CS14 (R-3m) by LDA => volume 22.5 Å³ per atom; vs lab value: volume = 25.30 Å³/atom (diffraction)
cobalt niobate (CoNb₂O₆) (Pbcn, #60) by PBE+D3 (remark: D3 may have made this false) => volume 11.3 Å³ per atom; vs lab value: volume = 11.32 Å³/atom (diffraction)
Al₅Ga₃N₇As (P3m1, #156) by PET-MAD-S 1.6 (machine-learned potential) => volume 12.3 Å³ per atom
Bi₂AlGa (Ama2, #40) by PET-OMAD-S (machine-learned potential) => volume 31.9 Å³ per atom
NiAs-type CuSn (P6₃/mmc, #194), under biaxial strain of -1.2% in the (101̄0) plane by HSE03 => volume 18.8 Å³ per atom; vs lab value: unstrained CuSn (P63/mmc): volume = 19.33 Å³/atom (diffraction)
SnIrBaGe (P4/nmm, #129) by r2SCAN+D3(BJ) => volume 26.6 Å³ per atom
NaZnSb (F-43m) by GGA-PBEsol => volume 24.4 Å³ per atom; vs lab value: NaZnSb (P4/nmm): volume = 24.61 Å³/atom (diffraction)
Nb₃CrS₆ (P6₃22, #182) by r²SCAN => volume 17.7 Å³ per atom
GaNi₂La₂ (Immm, #71) by r²SCAN => volume 20.5 Å³ per atom
WYN₃ (Ama2, #40) by HSE06 => volume 14.7 Å³ per atom
TiCo2Ge (Fm-3m), -1% biaxial strain in the (110) plane by PET-OMat-S (machine-learned potential) => volume 12.3 Å³ per atom
In₂CuMg (Cmcm, #63) by r²SCAN => volume 20.1 Å³ per atom
Cu₃Ni₂ (Immm, #71) by GGA-PBEsol => volume 10.9 Å³ per atom
SnGaS₃ (P2₁, #4) by r2SCAN+rVV10 => volume 23.0 Å³ per atom
BiMnHf (P4/nmm, #129) by r²SCAN => volume 21.1 Å³ per atom
InB₃N₄ (Cm, #8), under biaxial strain of -1% in the (001) plane by GGA-PBEsol => volume 8.5 Å³ per atom
Al7Si4 (P-3), no spin by r²SCAN => volume 17.6 Å³ per atom
Co₂₂B₆Sb (Fm3̄m, #225) by r²SCAN => volume 9.9 Å³ per atom
PdRuSi₂ (Pmc2₁, #26) by r2SCAN+rVV10 => volume 13.9 Å³ per atom
W₃Zr₂Nb₃ (Immm, #71) by PET-MAD-S 1.6 (machine-learned potential) => volume 18.3 Å³ per atom
Fe₂Sr₃N₄ (Pnna, #52) by r²SCAN => volume 15.6 Å³ per atom
CuAcOTe (P4/nmm, #129), under biaxial strain of +1% in the (001) plane by MACE-MPA-0 (machine-learned potential) => volume 22.1 Å³ per atom
SnZnBa₂ (P2₁/m, #11) by r²SCAN => volume 38.2 Å³ per atom
Y12Fe6Bi (Im-3) by r²SCAN => volume 25.3 Å³ per atom
Cu₄HfY (P4/mmm, #123) by rev-vdW-DF2 => volume 16.1 Å³ per atom
LiHf2N3 (P-3m1) by GGA-PBEsol => volume 11.3 Å³ per atom
YMg₂AsO₆ (R3, #146) by SevenNet-l3i5 (machine-learned potential) => volume 11.3 Å³ per atom
AuCuF₅ (C2/c, #15) by r2SCAN+U+rVV10 => volume 13.0 Å³ per atom; vs lab value: AuCuF5 (P-1): volume = 13.74 Å³/atom (diffraction)
Al₅Cu₂Ag₂Co (Cm, #8) by HSE06 => volume 15.0 Å³ per atom
Ba2AuP (Fm-3m) by r2SCAN+rVV10 => volume 29.9 Å³ per atom
monoclinic barium bismuthate (C2/m, #12) by r²SCAN => volume 16.6 Å³ per atom; vs lab value: volume = 16.35 Å³/atom (diffraction)
Rh₃Mg₃Sb (R3̄m, #166) by r²SCAN => volume 17.1 Å³ per atom